Compound, Symmetry, System, Functional, Remark, Result, observed
trigonal InMnTlF6, P-31c, -, r²SCAN+U, -, "electrons per atom (filled shells, Tl 6s) 1.9; band centre from the valence band top (filled shells, Tl 6s) -2.60 eV; electrons per atom (filled shells, Tl 6p) 0.3; band centre from the valence band top (filled shells, Tl 6p) -4.11 eV; electrons per atom (filled shells, Mn 3d) 5.1; band centre from the valence band top (filled shells, Mn 3d) -1.67 eV", -
monoclinic Sr3Tl2Br8, C2/m, -, r²SCAN+rVV10 shifted to the HSE06 gap, -, refractive index at long wavelengths 1.78; electronic permittivity 3.18; refractive index at 589 nm 1.83; birefringence at long wavelengths 0.015; birefringence at 589 nm 0.018; Abbe number 26, -
Ag4BiF10, I4/m, -, r²SCAN, -, mean Bader charge (Ag) 1.18 e; mean Bader charge (Bi) 2.29 e; mean Bader charge (F) -0.70 e, -
Ru5Si3, Pbam, -, r²SCAN, -, rise of the highest Raman-active line for 1% of linear compression 15.4 cm⁻¹, -
rhombohedral UErC2, R-3m, -, r²SCAN, 4f moments left out, net magnetic moment 0.00 μB/atom, -
monoclinic MoWNb, C2/m, -, r²SCAN, -, reflectance (450 nm) 60 %; reflectance (550 nm) 57 %; reflectance (633 nm) 59 %; reflectance (650 nm) 60 %, -
beta-plumbous oxide, -, -, HSE06+D3, -, lattice constant a 6.047 Å; lattice constant b 5.650 Å; lattice constant c 4.702 Å; density 9.228 g/cm³; mean distance to the nearest neighbour 2.220 Å; shortest distance from Pb to its first shell of neighbours 2.220 Å, "a = 5.489, b = 5.891, c = 4.775 Å (diffraction, on the paper's own axes), density = 9.63 g/cm³ (massicot)"
tetragonal SnO2(100) with a tetragonal PdS(101) overlayer, -, -, r²SCAN+rVV10 with HSE06 band edges, -, valence offset (film less substrate) 2.01 eV; conduction offset (film less substrate) 0.0354 eV, -
trigonal NaGe10MoTe8Se4, P3m1, -, HSE06, -, theoretical band gap 0.55 eV, -
cubic PbPd2Mn, Fm-3m, -, optPBE-vdW, -, bulk modulus 94 GPa, -
MgCu4Sn-type Ni4MgLa(110), -, "top layer 2 Ni, then LaMgNi2", r²SCAN, -, work function 3.93 eV, -
orthorhombic Bi3Sc5, Pnma, "neutral point defect V_Bi, Bi-rich chemical potential, lattice site 4c, frac. coords. [0.47, 0.25, 0.1]", r²SCAN, -, unrelaxed formation energy 3.48 eV; change of net moment 4.3 μB, -